- HfZrCS in P6_3mc: r²SCAN computed band gap 0.00 eV
- Mo5N6 in P6_322: r2SCAN+rVV10 computed band gap 0.00 eV
- Sr2CuF6 in Cmce: HSE computed band gap 5.54 eV
- GdGa2Sb in P4/mmm: HSE computed band gap 0.00 eV
- ordered NaNbSe0.5S1.5 in P3m1: r²SCAN computed band gap 0.75 eV
- Sc2Co3Ga in R-3m, +0.5% uniaxial strain along [1-100]: HSE computed band gap 0.00 eV
- BaCu2Ge3O9·H2O in Cmcm: HSE computed band gap 3.74 eV
- Ti2CoPb in F-43m, on the lattice of Ti2CoAl: PBEsol+DMFT computed band gap 0.00 eV
- FrCuUSe3 in Cmcm: HSE computed band gap 2.11 eV
- LiCuCdSiSe4 in I-4: HSE computed band gap 2.45 eV
- ScRh3Ga2 in Cmmm: r²SCAN computed band gap 0.00 eV
- C8H9FN6O in P-1: HSE computed band gap 4.01 eV
- BiPS4 in Ibca, on the r2SCAN+rVV10 structure: LC-ωPBE computed band gap 6.76 eV
- Cu7Al3 in C2/m, (100) face, 19.2 Å film: HISS computed band gap 0.00 eV
- ordered GeSe0.5S1.5 in Cm: GW (G₀W₀@r2SCAN) computed band gap 3.40 eV
- Cu2Ge3O8 in C2/m: HSE computed band gap 3.75 eV
- ZrNiCuIn in F-43m: SCAN+rVV10 computed band gap 0.00 eV
- Ca2Ni0.25Co0.75WO6 in P2_1/c, random mixed crystal: HSE computed band gap 3.59 eV
- Ba3Sr5Mo8O24 in P222: HSE computed band gap 1.05 eV
- SnS2 in Pbca: revM06 computed band gap 2.48 eV; vs experimental value: SnS2 (P-3m1): band gap 2.34 eV (indirect absorption edge at 5-300 K)
- K2NiRh3F12 in R-3m: HSE computed band gap 0.00 eV
- C12H14Cl2N2OS in P-1: HSE computed band gap 3.85 eV
- Sc4SnTe4 in C2/m: HSE computed band gap 0.00 eV
- hexagonal GeO2: HSE computed band gap 5.46 eV; vs experimental value: band gap 6.6 eV (hexagonal, quartz type)
- MgMnP in P4/nmm: HSEsol computed band gap 0.00 eV
- TlZnInCl6 in P312: HSE computed band gap 4.21 eV
- NdCuOSe in P4/nmm: HSE (remark: 4f levels left out) computed band gap 2.54 eV
- CsSc13Hf2Se12S12 in P2/m: r2SCAN+rVV10 computed band gap 0.94 eV
- LaYAl2 in P4/mmm: HSE computed band gap 0.00 eV
- Al2Te2O5(TeO3)2 in P1, start: r²SCAN: GW (G₀W₀@r2SCAN) computed band gap 6.27 eV
- TiCo7 in Fm-3m: vdW-DF2 computed band gap 0.00 eV
- K2Rh2GeO6 in C2/m: r²SCAN computed band gap 2.30 eV